Simulation summary

| Crystal | Symmetry | Method | Result | observed |
|---|---|---|---|---|
| BaLaCuO2(BO3) | P4bm | r²SCAN shifted to the HSE06 gap | refractive index at 589 nm (across c) 2.24; refractive index at 589 nm (along c) 1.89 | - |
| Li7SbO6 | P1, no. 1 | r²SCAN shifted to the HSE06 gap | refractive index at 589 nm (at 55° from c) 1.72; refractive index at 589 nm (at 16° from b) 1.73; refractive index at 589 nm (at 55° from a) 1.73 | - |
| NaBa4Al2B8O18Br3 | P42nm | r²SCAN shifted to the HSE06 gap | refractive index at 589 nm (across c) 1.72; refractive index at 589 nm (along c) 1.73 | - |
| CsAgH2I4 | I222 | r²SCAN shifted to the HSE06 gap + spin-orbit coupling | refractive index at 589 nm (along a) 2.23; refractive index at 589 nm (along b) 2.10; refractive index at 589 nm (along c) 1.88 | - |
| Zn3CoO4 | Pmn21, no. 31 | r²SCAN+U shifted to the HSE06 gap | refractive index at 589 nm (along a) 2.09; refractive index at 589 nm (along b) 2.10; refractive index at 589 nm (along c) 2.10 | - |
| Cs2RbMn3Cl9 | R-3m, no. 166 | r²SCAN+U+rVV10 shifted to the HSE06 gap | refractive index at 589 nm (across c) 1.76; refractive index at 589 nm (along c) 1.78 | - |
| Cs2CdBrCl3 | Immm, no. 71 | r²SCAN+rVV10 shifted to the HSE06 gap | refractive index at 589 nm (along a) 1.73; refractive index at 589 nm (along b) 1.76; refractive index at 589 nm (along c) 1.74 | - |
| CsYTe2 | R-3m | r²SCAN+rVV10 shifted to the HSE06 gap | refractive index at 589 nm (across c) 2.77; refractive index at 589 nm (along c) 2.60 | - |
| C14H12BrNO | P21, no. 4 | r²SCAN+rVV10 shifted to the HSE06 gap | refractive index at 589 nm (along b) 1.68; refractive index at 589 nm (at 21° from a) 1.88; refractive index at 589 nm (at 35° from c) 2.29 | - |
| YMo16O44 | P1 | r²SCAN+U shifted to the HSE06 gap | refractive index at 589 nm (at 39° from c) 2.65; refractive index at 589 nm (at 8° from a) 2.75; refractive index at 589 nm (at 39° from b) 3.07 | - |
| NbTeI3 | P2/c, no. 13 | r²SCAN+rVV10 shifted to the HSE06 gap | refractive index at 589 nm (along b) 3.01; refractive index at 589 nm (at 35° from a) 3.49; refractive index at 589 nm (at 44° from c) 3.62 | - |
| Cs2TcBr4Cl2 | C2/m, no. 12 | r²SCAN+rVV10 shifted to the HSE06 gap | refractive index at 589 nm (at 33° from a) 2.03; refractive index at 589 nm (at 33° from c) 2.14; refractive index at 589 nm (at 3° from b) 2.18 | - |
| Ra2AsBr | R-3m, no. 166 | r²SCAN+rVV10 shifted to the HSE06 gap | refractive index at 589 nm (across c) 2.84; refractive index at 589 nm (along c) 2.66 | - |
| CrVO3 | C2, no. 5 | r²SCAN+U shifted to the HSE06 gap | refractive index at 589 nm (along b) 2.40; refractive index at 589 nm (perpendicular to the bc plane) 2.44; refractive index at 589 nm (along c) 2.52 | - |
| Rb3NaCu2F9 | P-3m1, no. 164 | r²SCAN shifted to the HSE06 gap | refractive index at 589 nm (across c) 1.50; refractive index at 589 nm (along c) 1.56 | - |
| C23H14O3 | P-1, no. 2 | r²SCAN+rVV10 shifted to the HSE06 gap | refractive index at 589 nm (at 8° from a) 1.77; refractive index at 589 nm (at 39° from b) 1.98; refractive index at 589 nm (at 20° from c) 2.11 | - |
| calcium tellurite | Pca21, no. 29 | r²SCAN+rVV10 shifted to the HSE06 gap | refractive index at 589 nm (along a) 1.94; refractive index at 589 nm (along b) 1.89; refractive index at 589 nm (along c) 1.86 | - |
| (NH4)2Mn(H2P2O7)2·2H2O | P-1, no. 2 | r²SCAN+U+rVV10 shifted to the HSE06 gap | refractive index at 589 nm (at 39° from a) 1.53; refractive index at 589 nm (at 45° from b) 1.54; refractive index at 589 nm (at 20° from c) 1.57 | - |
| Ba2MgSb2 | Ibam, no. 72 | r²SCAN+rVV10 shifted to the HSE06 gap | refractive index at 589 nm (along a) 3.67; refractive index at 589 nm (along b) 3.70; refractive index at 589 nm (along c) 3.37 | - |
| SrMg2N2 | P-3m1 | r²SCAN shifted to the HSE06 gap | refractive index at 589 nm (across c) 2.34; refractive index at 589 nm (along c) 2.43 | - |
| Tl2ZnPdF6 | P4/mmm | r²SCAN shifted to the HSE06 gap | refractive index at 589 nm (across c) 2.02; refractive index at 589 nm (along c) 1.85 | - |
| Ba6Y2Al4O15 | P2/c | r²SCAN shifted to the HSE06 gap | refractive index at 589 nm (at 26° from a) 1.85; refractive index at 589 nm (along b) 1.85; refractive index at 589 nm (at 25° from c) 1.87 | - |
| C4H5N3I2 | P-1, no. 2 | r²SCAN+rVV10 shifted to the HSE06 gap | refractive index at 589 nm (nearly perpendicular to the ab plane) 1.66; refractive index at 589 nm (at 53° from b) 1.95; refractive index at 589 nm (at 31° from a) 2.02 | - |
| Na2RaSnS4 | I-42m, no. 121 | r²SCAN+rVV10 shifted to the HSE06 gap | refractive index at 589 nm (across c) 2.19; refractive index at 589 nm (along c) 2.18 | - |
| CsKNa2S2 | P4mm, no. 99 | r²SCAN+rVV10 shifted to the HSE06 gap | refractive index at 589 nm (across c) 1.95; refractive index at 589 nm (along c) 1.98 | - |
| MgNiFeO(PO4)2 | Pnma, no. 62 | r²SCAN+U shifted to the HSE06 gap | refractive index at 589 nm (along a) 1.53; refractive index at 589 nm (along b) 1.14; refractive index at 589 nm (along c) 1.36 | - |
| C6H9ClN2 | P-1, no. 2 | r²SCAN+rVV10 shifted to the HSE06 gap | refractive index at 589 nm (at 37° from c) 1.59; refractive index at 589 nm (at 35° from a) 1.75; refractive index at 589 nm (at 30° from b) 1.83 | - |
| SnSb2Te4 | R-3m | r²SCAN+rVV10 shifted to the HSE06 gap | refractive index at 589 nm (across c) 4.22; refractive index at 589 nm (along c) 4.50 | - |
| BaMgSe2 | Cmcm, no. 63 | r²SCAN+rVV10 shifted to the HSE06 gap | refractive index at 589 nm (along a) 2.33; refractive index at 589 nm (along b) 2.32; refractive index at 589 nm (along c) 2.29 | - |
| SrSiAs2 | C2/c, no. 15 | r²SCAN+rVV10 shifted to the HSE06 gap | refractive index at 589 nm (perpendicular to the ab plane) 3.40; refractive index at 589 nm (along b) 3.50; refractive index at 589 nm (along a) 3.51 | - |
| Sm3CBr5 | P-1, no. 2 | r²SCAN+rVV10 shifted to the HSE06 gap | refractive index at 589 nm (at 3° from b) 1.97; refractive index at 589 nm (nearly perpendicular to the bc plane) 2.60; refractive index at 589 nm (at 22° from c) 3.72 | - |
| titanium niobium oxide | Cm, no. 8 | r²SCAN shifted to the HSE06 gap | refractive index at 589 nm (at 24° from a) 2.25; refractive index at 589 nm (along b) 2.27; refractive index at 589 nm (at 54° from c) 2.34 | TiNb2O7 (alloy, C2/m): refractive index 2.37 (at 589 nm, spectroscopic ellipsometry) |